formula	space group	case	theory	result	experiment
cuprous aluminate (CuAlO<sub>2</sub>)	P3m1, #156	-	SevenNet-0 (machine-learned potential)	lowest zone-center optical phonon frequency (negative if imaginary) 39.54 cm-1	-
ilmenite cadmium titanium oxide	-	-	PBEsol	lowest zone-center optical phonon frequency (negative if imaginary) 111.8 cm-1; average lattice thermal conductivity at room temperature 5.731 W/mK; κ<sub>ph</sub>(300 K) perpendicular to the c axis 5.928 W/mK; κ<sub>L</sub> along the c axis at room temperature 5.336 W/mK; mean κ<sub>lat</sub> of the monoisotopic crystal at room temperature 5.778 W/mK	-
wurtzite zinc sulphide	P6<sub>3</sub>mc, #186	(0001)-plane biaxial strain: +3%	PBEsol	lowest zone-center optical phonon frequency (negative if imaginary) 69.68 cm-1; average lattice thermal conductivity at room temperature 28.74 W/mK; κ<sub>L</sub> along the c axis at room temperature 28.45 W/mK	unstrained ZnS (F-43m): thermal conductivity = 27 W/(m K) (300 K); unstrained ZnS (cubic, F-43m): thermal conductivity = 0.27 W/(cm K), or 27 W/(m K) (300 K)
GeSi<sub>4</sub>Sn	I-4m2, #119	-	LDA	lowest zone-center optical phonon frequency (negative if imaginary) 82.04 cm-1	-